DFT results

Compound & Space group & System & Functional & Result & measured \\
\hline
CV2Zr & P6_3/mmc & - & optB88-vdW & density of states within about 0.2 eV of the Fermi level 1.344 states/eV per atom & - \\
AuBa2 & I4/mcm & (100) face, thickness t = 7.8 Å & HSEsol & density of states within about 0.2 eV of the Fermi level 0.663 states/eV per atom & - \\
B2CoFe2 & P4/mbm & - & PBEsol & density of states within about 0.2 eV of the Fermi level 0.933 states/eV per atom; spin polarisation near the Fermi level -28.53 %; largest spin moment on one atom 1.611 μB; magnetocrystalline anisotropy (positive for an easy axis) -0.004 meV/atom; orbital moment of the most magnetic element 0.024 μB; shear modulus (Hill average) 128.0 GPa & - \\
FeMnS3 & P2_1/m & - & mBEEF & density of states within about 0.2 eV of the Fermi level 0.431 states/eV per atom; spin polarisation near the Fermi level -50.02 %; largest spin moment on one atom 2.741 μB & - \\
NV2Zn & P6_3/mmc & (10-10) face, thickness t = 5.0 Å & PBEsol & density of states within about 0.2 eV of the Fermi level 0.954 states/eV per atom & - \\
CoIrNiRh & R3m & (11-20) face, thickness t = 5.3 Å & PBEsol & density of states within about 0.2 eV of the Fermi level 1.685 states/eV per atom; spin polarisation near the Fermi level -30.49 %; largest spin moment on one atom 1.896 μB & - \\
AsC2Hf4S & P-6m2 & - & PBEsol & density of states within about 0.2 eV of the Fermi level 0.327 states/eV per atom & - \\
Al4BaGa2 & Cmmm & - & LDA & density of states within about 0.2 eV of the Fermi level 0.323 states/eV per atom & - \\
Mo3Nb5 & P4/mmm & - & r²SCAN+rVV10 & density of states within about 0.2 eV of the Fermi level 0.813 states/eV per atom & - \\
MnRh2Ta & P4/mmm & - & PBEsol+SOC & density of states within about 0.2 eV of the Fermi level 0.821 states/eV per atom; largest spin moment on one atom 2.318 μB; largest orbital moment on one atom, in size 0.025 μB & - \\
Fe3Ge & Pm-3m & - & PBEsol & density of states within about 0.2 eV of the Fermi level 0.766 states/eV per atom; mean Fermi velocity 2.337 10⁵ m/s; spin polarisation near the Fermi level -65.12 %; largest spin moment on one atom 2.111 μB & ordered moment = 2.2 μB (for Fe, by magnetisation measurements) \\
AlHfZr & P6_3/mmc & - & LDA & density of states within about 0.2 eV of the Fermi level 0.879 states/eV per atom & - \\
CaZn4 & I4/mmm & - & WC & density of states within about 0.2 eV of the Fermi level 0.493 states/eV per atom & - \\
CCrNW & P3m1 & (11-20) face, thickness t = 7.0 Å & optB86b-vdW & density of states within about 0.2 eV of the Fermi level 0.477 states/eV per atom & - \\
Ga2Mg6N & Fm-3m & (111) face, thickness t = 19.8 Å & rev-vdW-DF2 & density of states within about 0.2 eV of the Fermi level 0.372 states/eV per atom & - \\
AsLa2Pd2Sn & P-6m2 & P = 2 GPa & r²SCAN & density of states within about 0.2 eV of the Fermi level 0.471 states/eV per atom & - \\